DFT results

When Rb3RhH6 in Fm-3m, #225 is calculated with HISS, the theoretical E_g is 5.20 eV.
We ran AM05 on C3H9Br2ISe in C2/c and found that its theoretical E_g is 2.34 eV.
We ran GW (G0W0@r2SCAN) on In2Al3N5 in C2/m (+1% biaxial strain in the (001) plane) and found that its theoretical E_g is 3.17 eV.
We ran DD-RSH-CAM on Sr2ScBiO6 in R-3, #148 and found that its theoretical E_g is 5.01 eV.
When Rb4Ag2SbAs in Amm2 is calculated with HSE, the theoretical E_g is 1.82 eV.
When Y3TaPt12 in P4/mmm is calculated with r²SCAN, the theoretical E_g is 0.00 eV.
When SrPd2Si2 in Fddd, #70 is calculated with r²SCAN, the theoretical E_g is 0.00 eV.
We ran rVV10 on Ac2SiBr2 in P-3m1, #164 and found that its theoretical E_g is 0.40 eV.
When MoTaS2Se2 in P-6m2 is calculated with HSE06+D3(BJ), the theoretical E_g is 0.00 eV.
When Na2ZnSiO4 (sodium zinc orthosilicate) in Pc, #7 is calculated with DD-r2SCANH with spin-orbit coupling, the theoretical E_g is 7.37 eV.
We ran OFR2 on CaPt3B in P-6m2, #187 and found that its theoretical E_g is 0.00 eV.
When Sn2Pb3Se2Te3 in R3m, #160 is calculated with r²SCAN, the theoretical E_g is 0.48 eV.
We ran HSE on Cu3Ga2(SeO3)6 in P2_1/c, #14 and found that its theoretical E_g is 3.36 eV.
When La4Te3S3 in Pmc21 is calculated with HSE, the theoretical E_g is 0.74 eV.
When HgTe (F-43m) is measured, the band gap is 0.0 eV (300 K). We ran PBE0 on zinc-blende mercury telluride and found that its theoretical E_g is 0.41 eV.
When TiNbInC in P-6m2, #187 is calculated with r²SCAN, the theoretical E_g is 0.00 eV.
We ran OFR2 on NbCrN in P4/nmm (+2% uniaxial strain along [001]) and found that its theoretical E_g is 0.00 eV.
In experiments on SnWO4 (β, cubic, P213), the band gap is 2.6 eV. When SnWO4 (tin tungstate) in Ama2, #40 is calculated with r2SCANh, the theoretical E_g is 1.87 eV.
When ThFe2GeC in Cmcm, #63 is calculated with r²SCAN, the theoretical E_g is 0.00 eV.
When CaRh2Si2 (100) in I4/mmm, #139 (6.1 Å slab) is calculated with r²SCAN, the theoretical E_g is 0.00 eV.
When unstrained BN (3-layer polytype, R3m) is measured, the optical gap is 5.95 eV (8 K, micro-photoluminescence). We ran DD-RSH-CAM on r-BN in R3m (+1.5% biaxial strain in the (0001) plane, other dimensions held) and found that its theoretical E_g is 6.33 eV.
We ran HISS on CsLaS2 in P6_3/mmc, #194 (keeping the CsTbS2 lattice) and found that its theoretical E_g is 3.51 eV.
When KCu2AsBr6 in R-3, #148 is calculated with r2SCAN+rVV10, the theoretical E_g is 1.86 eV.
When Y3SbS2 in Immm, #71 is calculated with HSE, the theoretical E_g is 0.00 eV.